Calculated properties

We ran DFT-r2SCAN on ThOs4As12 (space group Im-3) and found that its atomic volume is 18.4 Å3/atom. When P-62m TaN(11-20) on C2/m Ga2O3(100) is calculated with r²SCAN+rVV10, the shortest interatomic distance across the interface is 1.93 Å. When the (001) surface plane of Zr5N2 (space group C2/c) (outermost layer Zr, subsurface Zr and N) is calculated with DFT-r2SCAN, the specific surface energy is 2.21 J m-2. We ran PBEsol + SOC on VWMo2 (space group Fm-3m) and found that its electrical resistivity at 300 K is 4.6 μΩ cm. When La2Zn5Sn (space group Cmcm) is calculated with DFT-r2SCAN, the real part of the dielectric function at 633 nm is 0.12 and the imaginary part of the dielectric constant at a wavelength of 633 nm is 23. We ran DFT-HSE06 on Sr4Ti3O10 (space group I4/mmm) and found that its optical dielectric constant is 4.66, its index of refraction (n) is 2.16, its linear birefringence is 0.024, its below-gap reflectance is 0.134 and its electronic polarizability is 28.1 Å³ per formula unit. Experimentally, it has an electronic permittivity of 4.7 (powder, infrared reflectivity fit). When As on P's site in Cd2GeP4 (space group Pnma) (site 4c at 0.1 0.25 0.96, in the growth that favours it most) is calculated with r²SCAN with HSE06 band edges, the formation energy at the VBM for charge state 0 is -0.01 eV. When Ni3Sn2 (space group Pnma) is calculated with DFT-r2SCAN, the distance between the nearest nickel and tin atoms is 2.48 Å and the d_NN(Ni–Ni) is 2.54 Å. We ran DFT-r2SCAN on Hf3Os4Ga2 (space group I4/mmm) and found that its magnetic moment is 0.00 Bohr magnetons per atom. We ran DFT (LDA) on HfTa2VO8 (space group C222) and found that its average DOS within approximately ±0.4 eV of the Fermi level is 0.369 states/eV per atom, its spin polarization P close to the Fermi level is 84.18 % and its largest local magnetic moment (spin contribution) is 1.860 μB. We ran DFT-r2SCAN on Ti4Zn (space group I4/mmm) (+2.4% biaxial strain in the (100) plane) and found that its atomic volume is 17.0 Å3/atom. When La2CoGa2 (space group P-1) is calculated with DFT-r2SCAN, the 11 component of the elastic stiffness tensor in Voigt notation is 93.7 GPa, the 12 component of the elastic stiffness tensor in Voigt notation is 38.1 GPa, the 13 component of the elastic stiffness tensor in Voigt notation is 34.2 GPa, the 22 component of the elastic stiffness tensor in Voigt notation is 68.9 GPa, the 23 component of the elastic stiffness tensor in Voigt notation is 38.4 GPa and the 33 component of the elastic stiffness tensor in Voigt notation is 110 GPa. When V2O5 (space group Fdd2) is calculated with DFT-r2SCAN, the ε(0) is 5.7. Measurements on V2O5 (Pmmn) find a static permittivity of 13.84. We ran DFT-HSE06 on Rb2IClF6 (space group P1) and found that its calculated VBM–CBM gap is 4.67 eV. We ran DFT-HSE06 on MgZnSSe (space group Pmm2) (+1% biaxial strain in the (001) plane) and found that its calculated VBM–CBM gap is 3.14 eV. We ran perturbation theory (r²SCAN) on LaP2 (space group Cc) and found that its high-frequency dielectric constant ε_∞ used in the AMSET calculation is 13.5. We ran DFT-r2SCAN on LiSr2TaN3F (space group Pbca) and found that its average volume of lithium atoms by Bader partitioning is 3.1 Å^3, its average volume of strontium atoms by Bader partitioning is 17.2 Å^3, its average volume of tantalum atoms by Bader partitioning is 12.5 Å^3, its average volume of nitrogen atoms by Bader partitioning is 18.6 Å^3 and its average volume of fluorine atoms by Bader partitioning is 14.3 Å^3. We ran DFT-r2SCAN on the (001) surface plane of RuSeTe (space group P213) (12.3 Å film) and found that its specific surface energy is 0.95 J m-2. We ran DFT-PBEsol on Al2S3 (space group C2/c) and found that its hole effective mass (harmonic mean over directions) is 0.660 m₀. When Na2AgAuF8 (space group Fmmm) is calculated with DFT-PBEsol (remark: doubtful), the mean high-frequency relative permittivity is 2.643 and the zero-frequency electronic refractive index (directional average) is 1.626. We ran DFT-r2SCAN on LaMg2Co (space group Cmcm) and found that its magnetic moment is 0.00 Bohr magnetons per atom. We ran r²SCAN + SOC on electron carriers in RbCdZrF7 (space group Cmcm) and found that its maximum power factor per unit relaxation time (PF/τ) at 300 K is 3.2 ×10¹⁰ W/(m K² s), its maximum power factor per unit relaxation time (PF/τ) at 600 K is 8.7 ×10¹⁰ W/(m K² s) and its maximum power factor per unit relaxation time (PF/τ) at 900 K is 13 ×10¹⁰ W/(m K² s). When MoRh2Al (space group P4/mmm) is calculated with PET-OMAD-S (machine-learned potential), the ΔH_f is -0.61 eV/atom. We ran DFT-r2SCAN on Y2Fe3CoGe4 (space group P-4m2) and found that its ρ is 6.96 g/cm^3, its signed distance to the hull of all other phases (positive above) is 22 meV/atom, its E_coh per atom is 4.72 eV/atom and its N(E_F) is 0.34 per eV per atom.